Calculated properties

## Y2GeI2 in R-3m, no. 166
r2SCAN+rVV10 results
interlayer sliding barrier: 1.26 meV/Å²

## K2ScCrO4 in P2/m, no. 10
r2SCAN+U results
magnetic moment per atom: 0.00 μB per atom

## rutile rhodium dioxide
PBEsol results
phonon-limited in-plane resistivity ρ_ab at room temperature: 9.444 μΩ-cm
phonon contribution to the c-axis resistivity at room temperature: 12.36 μΩ-cm
λ_e-ph: 0.172
electron mean free path at room temperature: 11.93 nm
expt.: RhO2 (P42/mnm): resistivity 80 μΩ cm (film, 295 K)

## Sr2PdO3 in Immm, no. 71
r2SCAN results
density: 6.05 g/cm^3
E_compound − E_competing phases: -39 meV atom⁻¹
cohesive energy: 4.98 eV per atom
expt.: density 6.06 g/cm³ (X-ray density, X-ray powder diffraction)

## antiperovskite La3AlN in Pm-3m, no. 221
PBEsol results
electrical resistivity anisotropy ratio (max/min): 1.00
phonon-limited resistivity along the most conductive direction at room temperature: 32.26 μΩ-cm
300 K nanowire resistivity for a square cross section 8 nm on a side: 46.7 μΩ-cm
Drude scattering time τ at room temperature: 10.6 fs
unscreened plasma energy ħω_p calculated with the PBEsol functional: 3.78 eV
phonon contribution to the electrical resistivity at 77 K (Ziman formula): 5.76 μΩ-cm

## InHSe2 in Cmc2_1, no. 36
G0W0 with spin-orbit coupling results
calculated band gap: 2.24 eV

## AlBNP in P3m1, no. 156, under 8 GPa pressure
PBEsol results
lowest zone-center optical phonon frequency (negative if imaginary): 171.1 cm^-1
lattice thermal conductivity (κ_xx + κ_yy + κ_zz)/3 at room temperature: 228.4 W/(m K)
κ_ph(300 K) perpendicular to the c axis: 273.7 W/(m K)
lattice thermal conductivity parallel to c (300 K): 137.7 W/(m K)
average κ_L at room temperature (isotopically pure): 233.7 W/(m K)

## Mg3Co2Fe2O8 in C2/m, no. 12
r2SCAN+U results
density: 4.87 g/cm^3
E_compound − E_competing phases: 83 meV atom⁻¹